r²SCAN run on cubic CoCa2H6 (Fm-3m) finished: formation energy per atom = -0.58 eV/atom
r²SCAN run on Y7SiSe5 (Cmcm) finished: 4d orbital population per Y atom (occupied states) = 2.1, mean energy of the filled yttrium 4d states measured from the Fermi level = -2.97 eV, 3p orbital population per Si atom (occupied states) = 3.2, mean energy of the filled silicon 3p states measured from the Fermi level = -2.22 eV, 4p orbital population per Se atom (occupied states) = 4.6, mean energy of the filled selenium 4p states measured from the Fermi level = -5.01 eV
r²SCAN run on orthorhombic Zn2IrCe (Cmcm) finished: compression modulus = 110 GPa
vdW-DF-cx run on antiperovskite PdCo3N (remark: doubtful: it includes the strain energy of another functional's geometry) finished: formation energy per atom = -0.13 eV/atom
r²SCAN run on rhombohedral AlIn5AsP5 (R3) finished: mh* (harmonic average over directions) = 0.236 mₑ, mixing enthalpy with respect to R3 In5AlAs6 and R3 In5AlP6 = 2.941 meV atom⁻¹
HSE06 + spin-orbit coupling run on zinc-blende BeSe (F-43m), holes finished: largest ratio of power factor to scattering time at 600 K with a thermopower of at least 100 μV/K in magnitude = 24 ×10¹⁰ W/(m K² s)
r²SCAN + spin-orbit coupling run on monoclinic SnO5S (C2/c), n-type conduction finished: 600 K Seebeck coefficient when doped to 1e+18 carriers per cubic centimeter = -523 μV/K, 600 K Seebeck coefficient when doped to 1e+19 carriers per cubic centimeter = -327 μV/K, 600 K Seebeck coefficient when doped to 1e+20 carriers per cubic centimeter = -147 μV/K, 600 K Seebeck coefficient when doped to 1e+21 carriers per cubic centimeter = -43 μV/K
r²SCAN run on rhombohedral Ba3InB3O9 (R-3) finished: energy above hull (E_hull) = 0.0 meV atom⁻¹, cohesive energy per atom = 6.12 eV/atom, volumetric mass density = 5.27 g/cm3
r²SCAN run on orthorhombic Pd2Co (Immm) finished: volume-specific absorption cross-section σ_abs/V of a small sphere in H₂O (400–700 nm) = 14 μm²/μm³, volume-specific absorption cross-section σ_abs/V of a small sphere in H₂O (700–1350 nm) = 3.8 μm²/μm³
HSE03 run on MgLaRhGe2 (I-4m2) finished: density of electronic states g(E) within roughly 0.2 eV on either side of the Fermi level = 0.327 states/eV per atom
GW (G0W0@r²SCAN) run on rhombohedral AcKTe2 (R-3m), start: r²SCAN finished: calculated energy band gap = 3.23 eV
r²SCAN run on tetragonal Ga2Zn2La (P4/nmm) finished: ε1 at 633 nm = 1.2, ε2 at 633 nm = 25
r²SCAN run on tetragonal Ir9NiV2 (P4/mmm) finished: magnetization M = 0.00 μ_B/atom
r²SCAN run on monoclinic Co3IrTe8 (C2/m), atomically thin sheet, thickness 1 layer (remark: doubtful: it includes the strain energy of another functional's geometry) finished: formation energy per atom = -0.10 eV/atom
r²SCAN+rVV10 with HSE06 band edges run on orthorhombic bismuth sulfide, H_i defect, optimal growth conditions for forming the defect finished: defect formation energy ΔHD,q (q = +1, EF = EV) = -0.46 eV, defect formation energy ΔHD,q (q = -1, EF = EV) = 2.95 eV
GGA-PBEsol run on cubic CrV3 (Fm-3m) finished: density of electronic states g(E) within roughly 0.4 eV on either side of the Fermi level = 1.362 states/eV per atom, highest Γ-point phonon frequency of the simulation cell = 301.0 cm⁻¹, alloy formation energy referenced to the Im-3m phases of vanadium and chromium = -35.15 meV atom⁻¹
r²SCAN run on Na2GeS3 (P21/c), at 300 K finished: 50% thermal conductivity accumulation frequency = 32 cm⁻¹, 90% thermal conductivity accumulation frequency = 132 cm⁻¹
r²SCAN run on tetragonal InCu2O4 (I4_1/a) finished: average volume per atom = 10.3 Å³ per atom
r²SCAN run on rhombohedral Ni3Sc (R-3m) finished: scandium 3d density of states at the Fermi energy per eV per scandium atom = 0.49, nickel 3d density of states at the Fermi energy per eV per nickel atom = 0.74
r²SCAN+rVV10 run on Cs2BaSn2Se4 (C2/m) finished: Cs-site Vzz = -5.27 ×10²¹ V/m², Cs-site field-gradient asymmetry parameter = 0.84, absolute value of eQV_zz/h at the cesium nucleus = 0.437 MHz, highest pure quadrupole resonance frequency of cesium = 0.087 MHz, Ba-site Vzz = -8.32 ×10²¹ V/m², Ba-site field-gradient asymmetry parameter = 0.30
GGA-PBEsol run on K5AuIBr3 (Cm) finished: average volume per atom = 36.9 Å³ per atom
r²SCAN run on rhombohedral Au3Pd3Sc2 (R32) finished: Sc-site Vzz = 2.15 ×10²¹ V/m², Sc-site field-gradient asymmetry parameter = 0.00, absolute value of eQV_zz/h at the scandium nucleus = 11.4 MHz, highest pure quadrupole resonance frequency of scandium = 2.45 MHz, Pd-site Vzz = -9.15 ×10²¹ V/m², Pd-site field-gradient asymmetry parameter = 0.01
r²SCAN+rVV10 run on Pb2ThF8 (C2/m) finished: ⟨V_Bader⟩(Pb) = 19.4 Å3, ⟨V_Bader⟩(Th) = 16.8 Å3, ⟨V_Bader⟩(F) = 13.1 Å3
r²SCAN+rVV10 run on orthorhombic NbAgCs2S4 (Fddd) finished: shear modulus μ = 8 GPa, tensile modulus = 20 GPa
LDA run on cubic Cr2WTi (Fm-3m) finished: formation energy per atom = -0.05 eV/atom
r²SCAN run on BaPd3Sn (Imma) finished: unscreened Drude plasma energy = 3.34 eV, position of the lowest plasmon resonance = 10.09 eV, percentage of solar radiation absorbed by an opaque slab = 46 %, luminous transmittance T_lum for a 10 nm thin film = 27 %, spectral width of the hyperbolic regime = 0.00 eV, mean ε2 over 800–2500 nm (interband only, no Drude term) = 22
r²SCAN run on Sc3Cu4Ga4 (Immm) finished: scandium 3d density of states at the Fermi energy per eV per scandium atom = 1.04, copper 3d density of states at the Fermi energy per eV per copper atom = 0.19, gallium 4s density of states at the Fermi energy per eV per gallium atom = 0.033, gallium 4p density of states at the Fermi energy per eV per gallium atom = 0.68
r²SCAN+rVV10 run on VOF3 (Pm) finished: formation energy per atom = -2.87 eV/atom
r²SCAN run on cubic NpBaF6 (Fm-3m) finished: energy above hull (E_hull) = 66 meV atom⁻¹, cohesive energy per atom = 5.49 eV/atom, volumetric mass density = 3.74 g/cm3, spin-orbit-corrected formation energy per atom = -4.028 eV/atom
the study of a defect (r²SCAN, against HSE06's band edges, with one trapped carrier's self-interaction removed) run on Mg3HgS4 (P-43m), interstitial B finished: formation energy of the defect with the Fermi level at mid-gap, under growth conditions that favour it = 1.86 eV, midgap interstitial formation energy E_form relative to the elemental phase = 1.34 eV
r²SCAN+D4 run on rhombohedral magnesium telluride (R-3m), ε_[11-20] = -3%, uniaxial finished: average volume per atom = 33.0 Å³ per atom; vs experiment: unstrained MgTe (P63mc): volume 33.00 Å³/atom (diffraction)
LAK run on ThSi2-type YSi2 (I41/amd) finished: density of electronic states g(E) within roughly 0.2 eV on either side of the Fermi level = 0.397 states/eV per atom